rock-salt LiCl, -3% equibiaxial strain in (110) | PBEsol (remark: without LO-TO splitting) | ω_max(Γ): 278 cm⁻¹ [observed: LiCl (Fm-3m): highest zone-centre phonon 201 cm⁻¹ (film, far-infrared transmission)]
Heusler LiNi2Ge (space group Fm-3m, cubic) | PBEsol (remark: without LO-TO splitting) | ω_max(Γ): 476 cm⁻¹
CTGS (Ca3Ga3TaSi2O14) | r2SCAN (remark: without LO-TO splitting) | ω_max(Γ): 998 cm⁻¹
ZrGeO4 (space group Cmmm, orthorhombic) | r2SCAN (remark: without LO-TO splitting) | ω_max(Γ): 805 cm⁻¹ [observed: ZrGeO4 (I41/a): highest zone-centre phonon 802 cm⁻¹ (powder, Raman spectroscopy)]